Simulation summary

crystal & symmetry & case & theory & remark & theoretical band gap [eV] & experiment \\
\hline
gold(II) sulfate (AuSO$_{4}$) & Pbca & - & HSE06 hybrid DFT & - & 3.12 & - \\
ZnAuHfSc & P4mm & - & LDA (VWN) & - & 0.00 & - \\
YCoNiGe2 & I-4m2 & - & r2SCAN meta-GGA & - & 0.00 & - \\
chromium(IV) oxide (CrO$_{2}$) & Pbcn & - & HSE06 hybrid DFT & - & 0.00 & - \\
LaY6In & P4/mmm & - & r2SCAN meta-GGA & - & 0.00 & - \\
BaO2 & I41/amd & - & DFT-LDA & doubtful: a missing or small moment may come from starting with too little spin, or none & 0.00 & - \\
RuNdBa$_{2}$O$_{6}$ & C2/m & - & HSE06 hybrid DFT & 4f levels left out & 2.33 & - \\
C$_{8}$H$_{9}$IO$_{2}$ & Cmc2$_{1}$ & - & HSE06 hybrid DFT & - & 4.51 & - \\
Pd$_{3}$Ti$_{2}$ & C2/m & - & r2SCAN+rVV10 & - & 0.00 & - \\
In$_{4}$C$_{3}$ & R$\bar{3}$m & - & HSE06 hybrid DFT & - & 0.00 & - \\
brannerite-type zinc metavanadate & - & - & r2SCAN meta-GGA & - & 2.62 & band gap 2.09 eV (powder, diffuse reflectance) \\
AuAgTe$_{2}$Se$_{2}$ & P2/c & - & HSE06 hybrid DFT & - & 0.00 & - \\
C$_{16}$H$_{10}$F$_{10}$KNO & P$\bar{1}$ & - & HSE06 hybrid DFT & - & 3.57 & - \\
Mn$_{2}$CaSr$_{4}$O$_{6}$S$_{2}$ & P$\bar{4}$m2 & - & HSE06 hybrid DFT & - & 0.76 & - \\
Ta5Pd & P4/mmm & (110) surface, 7.0 Å film & r2SCAN meta-GGA & - & 0.00 & - \\
Lu2ZrO5 & Cmcm & - & GW (G0W0 from r2SCAN) & - & 6.23 & - \\